USi3 (Pm-3m, 4 atoms per cell, diffraction) by measurement -> unit cell volume 65.45 Å³
Tl3IrN6O12 (Fm-3m, 88 atoms per cell, diffraction) by measurement -> unit cell volume 1235 Å³
SnHfS3 (Pnma, Z = 4, diffraction) by measurement -> unit cell volume 468.4 Å³
C6H2F3 (C2/c, 88 atoms per cell, 110 K, diffraction) by measurement -> unit cell volume 942.6 Å³
Ce6Pd6P17 (La6Ni6P17 type, I-43m, Z = 2) by measurement -> unit cell volume 1105 Å³
Eu2Sn2O7 (pyrochlore, Fd-3m, 88 atoms per cell) by measurement -> unit cell volume 1149 Å³
C (graphite, P63/mmc, 4 atoms per cell) by measurement -> unit cell volume 34.96 Å³
CuZr (CsCl type, Pm-3m, Z = 1) by measurement -> unit cell volume 34.71 Å³
KU2(PO4)3 (NZP type (β), rhombohedral, R-3c, hexagonal axes, Z = 6, powder, X-ray diffraction) by measurement -> unit cell volume 1797 Å³
BaTiO3 (tetragonal, P4mm, 5 atoms per cell) by measurement -> unit cell volume 63.84 Å³
C5H8O5N2 (P-1, 40 atoms per cell, 294 K, diffraction) by measurement -> unit cell volume 357.5 Å³
TbAgSb2 (P4/nmm, 8 atoms per cell, polycrystal, quoted from Sologub et al.) by measurement -> unit cell volume 192.1 Å³